We ran LDA on hexagonal AlRuNb6C4 [P-6m2, #187] and found that its DOS within ~0.4 eV of EF is 0.462 states/eV per atom.
We ran r2SCAN on α-MnAs [P63/mmc] and found that its dNN(Mn–As) is 2.59 Å.
When mobile holes (h⁺) in tetragonal Sn4CaTe5 [I4/mmm, #139] is calculated with HSE06 + SOC, the (S²σ/τ)_max at T = 300 K subject to abs(S) ≥ 100 μV/K is 5.5 ×10¹⁰ W/(m K² s) and the (S²σ/τ)_max at T = 600 K subject to abs(S) ≥ 100 μV/K is 43 ×10¹⁰ W/(m K² s).
We ran N12 on monoclinic HgCdSeTe [Pm, #6] and found that its lowest zone-centre optic mode frequency (negative when imaginary) is 22.97 cm^-1.
When the point defect W_{Nb} in orthorhombic AuNb [Cmme, #67] (1/16 substitution) is calculated with PBEsol, the substitution energy is 0.65 eV.
When triclinic C13H10Br2FNO [P-1, #2] is calculated with HSE06, the theoretical direct gap Eg^dir is 3.28 eV and the theoretical Eg (with SOC) is 3.18 eV.
We ran r²SCAN+rVV10 on La4BiAs2Se [P2/m] (remark: metallic, and in good metals electrons carry most of the heat) and found that its B/G is 1.71, its compressional wave velocity is 4.22 km/s, its transverse sound velocity is 2.42 km/s, its average sound speed v_avg is 2.69 km/s, its ΘD is 255 K and its minimum lattice contribution to the thermal conductivity is 0.51 W/(m·K).
We ran r2SCAN on monoclinic BaSiP2O8 [C2/m, #12] (uniaxial strain ∥ [010]: -1%) and found that its low-frequency dielectric constant is 7.9.
When rhombohedral CS14 [R-3m, #166] is calculated with MACE-MPA-0+D3(BJ) (machine-learned potential), the volume is 25.9 Å³/atom. In experiments on it, the volume is 25.30 Å³/atom (diffraction).
We ran B3LYP on monoclinic Nb3Se5Cl7 [P21/m, #11] (remark: it relaxed far from the starting structure) and found that its cell length a is 12.745 Å, its b-axis lattice constant is 12.789 Å, its c lattice constant is 11.066 Å and its lattice parameter β is 83.04 deg.
We ran r2SCAN on Ca on Al's site next to a vacancy of Al in α-Al2O3 [R-3c] (remark: Ca_Al–v_Al(-4) may not be converged; Ca_Al–v_Al can rearrange into a lower defect) and found that its (3−/4−) charge transition level above the VBM is 2.10 eV.
When monoclinic Pd2NiSe6 [C2/m, #12] is calculated with r²SCAN+rVV10, the dNN(Ni–Se) is 2.38 Å and the dNN(Pd–Se) is 2.50 Å.
When Sr2Mg [I4/mmm] is calculated with r2SCAN, the distance to the convex hull is 29 meV/atom, the atomisation energy per atom is 1.79 eV atom⁻¹ and the volumetric mass density is 2.54 g/cm^3.
We ran r²SCAN+rVV10 on monoclinic TaAs2(100) deposited on monoclinic Ta2O5(110), coincidence cell 2 (remark: this method failed a lab check: work of separation) and found that its work of separation W_sep is 0.981 J/m².
When tetragonal AlInF4 [I4/mcm, #140] is calculated with r2SCAN, the hydrostatic pressure coefficient of the energy gap is -17.7 meV/GPa, the theoretical band gap volume deformation potential is 0.97 eV, the theoretical dE_g^dir/d ln V is 1.56 eV and the hydrostatic bulk modulus is 55.0 GPa.
We ran r2SCAN on the (211) surface of Fe4Zn9 [I-43m] and found that its γ_surf is 1.46 J/m².
We ran r²SCAN+U on tetragonal CrErO4 [I41/a, #88] and found that its VB1–VB2 splitting in the spin channel of the VBM is 1.43 eV.
When the point defect V_{Zn} in wurtzite-stannite SnZnCu2S4 (at the allowed chemical potentials that minimize its formation energy) is calculated with r²SCAN with HSE06 band edges (remark: further charges may be stable), the formation energy with the Fermi level at midgap is 1.26 eV.
We ran r2SCAN on Ta2Zn3Ge [P63/mmc] and found that its optical absorption per unit volume of a small spherical particle in water between 400 and 700 nm is 12 μm²/μm³ and its optical absorption per unit volume of a small spherical particle in water between 700 and 1350 nm is 4.4 μm²/μm³.
When scheelite-type TcKO4 ((001) biaxial strain, ε = +1.6%) is calculated with PBEsol (remark: without LO-TO splitting), the highest-frequency Γ mode without LO–TO splitting is 921 cm^-1.
We ran r2SCAN on Cr4GaAl [P4/mmm] and found that its position of the reflectivity dip is 630 nm and its R at the reflectance dip is 49 %.
When monoclinic ZrSc2Y [C2/m, #12] is calculated with r2SCAN, the largest spin magnetic moment in an atom-centered sphere is 0.19 μB.
When mobile holes (h⁺) in spinel Al2ZnSe4 is calculated with HSE06 + SOC, the thermoelectric power (TEP) at 300 K with doping of 1e+18 per cubic centimetre is 673 μV/K, the thermoelectric power (TEP) at 300 K with doping of 1e+19 per cubic centimetre is 475 μV/K, the thermoelectric power (TEP) at 300 K with doping of 1e+20 per cubic centimetre is 279 μV/K and the thermoelectric power (TEP) at 300 K with doping of 1e+21 per cubic centimetre is 90 μV/K.
When monoclinic TaBiBa2S6 [C2/m, #12] is calculated with r²SCAN + SOC, the electronic band gap at the r2SCAN+SOC level is 0.87 eV.